Simulation summary

Task: estimate the r2SCAN+rVV10 result for Pmmn Cu3Sn(001) on Pm-3m MgPd(110).
Answer: ideal work of separation (W$_{sep}$) 2.22 J/m^2, minimum atom–atom distance between film and substrate 2.56 Å and contact potential difference 0.46 eV

Task: estimate the hybrid DFT (HSE06) result for La$_{2}$Y$_{3}$N$_{4}$ (C2/m, #12).
Answer: maximum absolute site-projected moment within La spheres 0.11 μB

Q: What does DFT (r2SCAN) give for a substitutionally disordered alloy of ZnGe$_{0.625}$Si$_{0.375}$N$_{2}$ (Pna2$_{1}$, #33)?
A: The ΔH$_{f}$ is -0.57 eV per atom.

Q: What does BEEF-vdW give for NbVF$_{6}$ (I4/mmm, #139) (remark: doubtful: it includes the strain energy of another functional's geometry)?
A: The ΔH$_{f}$ is -2.93 eV per atom.

Q: What does DFT (LDA) give for RbKBa5Nb8O26 (P4/mmm) (compare: mixture)?
A: The DFT-LDA atomic volume is 14.87 Å3/atom and the energy of formation ΔE$_{f}$ (DFT-LDA) is -3.104 eV per atom.

Task: estimate the DFT (r2SCAN) result for the In$_{4}$SbTe$_{3}$(100) surface (I4/mmm, #139) (6.1 Å thick).
Answer: mean nearest-neighbour distance 2.988 Å, slab thickness between the outermost nuclei 3.826 Å and minimum nearest-neighbour distance 2.912 Å

Q: What does DFT (r2SCAN) give for the Li$_{8}$Co$_{7}$IrC$_{32}$O$_{32}$(100) surface (P$\bar{4}$3m, #215) (spin polarization neglected)?
A: The surface energy per unit area is 0.20 J/m^2.

Q: What does hybrid DFT (HSE06) give for ordered In$_{0.5}$Al$_{0.5}$P$_{0.5}$As$_{0.5}$ (Pmm2, #25)?
A: The first-shell As bond distance (max.) is 2.607 Å.

Q: What does r2SCAN+U give for Rb3PuBr7 (Cm)?
A: The magnetic moment is 0.00 Bohr magnetons per atom.

Task: estimate the DFT-PBEsol result for MgZn$_{5}$O$_{6}$ (C222, #21).
Answer: ΔH$_{f}$ -1.66 eV per atom

Task: estimate the DFT (r2SCAN) result for Au$_{7}$InGe$_{2}$ (I4/mmm, #139).
Answer: ε$_{2}$ at 0.5 eV excluding the intraband (Drude) term 92, ε$_{2}$ at 0.75 eV excluding the intraband (Drude) term 46, ε$_{2}$ at 1 eV excluding the intraband (Drude) term 32, ε$_{2}$ at 1.25 eV excluding the intraband (Drude) term 21, ε$_{2}$ at 1.5 eV excluding the intraband (Drude) term 16 and ε$_{2}$ at 2 eV excluding the intraband (Drude) term 11

Task: estimate the DFT (r2SCAN) result for tetragonal zinc diphosphide (uniaxial [001] strain of -2.25%, laterally clamped).
Answer: lowest zone-center optical phonon frequency (negative if imaginary) 60.36 cm⁻¹, average ε$_{∞}$ 9.081 and long-wavelength refractive index n$_{∞}$ averaged over polarisation directions 3.014
In the lab, unstrained ZnP2 (P41212) shows a refractive index of 3.28 (single crystal, at 632.8 nm, in the basal plane, 293 K).

Q: What does DFT (r2SCAN) give for Sc2NbPd9 (P4/mmm)?
A: The L* (CIELAB colour) is 81, the CIELAB a* is 3, the b* (CIELAB color) is -3 and the colour coordinate C* (CIELAB) is 4.

Q: What does hybrid DFT (HSE06) give for LiBaSbCl6 (P312)?
A: The calculated band-gap energy is 4.13 eV.

Task: estimate the DFT (r2SCAN) result for Rb$_{4}$CdV$_{5}$O$_{15}$Cl (P4, #75) (remark: without LO-TO splitting).
Answer: maximum zone-center phonon frequency (no LO-TO splitting) 1038 cm⁻¹

Task: estimate the r2SCAN and r2SCAN+rVV10 result for C$_{4}$H$_{6}$O$_{6}$Zn (P2$_{1}$/c, #14).
Answer: maximum polar LO phonon wavenumber 3219 cm⁻¹

Q: What does r2SCAN+U give for Mn$_{2}$(PO$_{4}$)(P$_{2}$O$_{7}$) (P$\bar{1}$, #2)?
A: The average net Bader charge per Mn atom is 2.05 e, the average net Bader charge per P atom is 3.89 e and the average net Bader charge per O atom is -1.43 e.

Task: estimate the SCAN result for AgAlSiS$_{4}$ (I$\bar{4}$, #82).
Answer: V/N 21.8 Å3/atom

Q: What does DFT (r2SCAN) give for Fe2IrGe (F-43m)?
A: The N_3d(E$_{F}$) of Fe in states/(eV·Fe atom) is 0.59, the N_5d(E$_{F}$) of Ir in states/(eV·Ir atom) is 0.56, the N_4s(E$_{F}$) of Ge in states/(eV·Ge atom) is 0.028 and the N_4p(E$_{F}$) of Ge in states/(eV·Ge atom) is 0.20.

Q: What does r2SCAN+rVV10 give for the KBaYWO$_{6}$(210) surface (P4$_{2}$/mmc, #131)?
A: The surface energy per unit area is 1.31 J/m^2.

Task: estimate the DFT (r2SCAN) result for In4NAs3 (Cm).
Answer: mean nearest-neighbour distance of In 2.324 Å

Task: estimate the r2SCAN+SOC result for Ba$_{2}$ZnSbN (P2$_{1}$/m, #11) (remark: The undoped crystal's own electrons and holes change the coefficient by 10 μV/K or more up to 10¹⁸ per cm³ at 600 K and up to 10¹⁹ at 900 K, and the second set's often at heavier doping and lower temperature too. Those values hang on the gap, and on giving electrons and holes the same relaxation time. r2SCAN usually makes a gap too narrow. HSE06 gives these bands a gap of 0.96 eV).
Answer: intrinsic σ/τ at room temperature 3e-05 ×10¹⁸ per Ω m s, intrinsic σ/τ at 600 K 0.032 ×10¹⁸ per Ω m s and intrinsic σ/τ at 900 K 0.40 ×10¹⁸ per Ω m s

Q: What does GW (G0W0 from PBEsol) give for pyrite-type GeN$_{2}$ (Pa$\bar{3}$, #205)?
A: The calculated smallest direct gap is 4.193 eV.

Task: estimate the r2SCAN+rVV10 result for F-43m AlSb(111)B on R-3m Sb2Te3(0001).
Answer: ideal work of separation (W$_{sep}$) 0.422 J/m^2 and minimum atom–atom distance between film and substrate 2.68 Å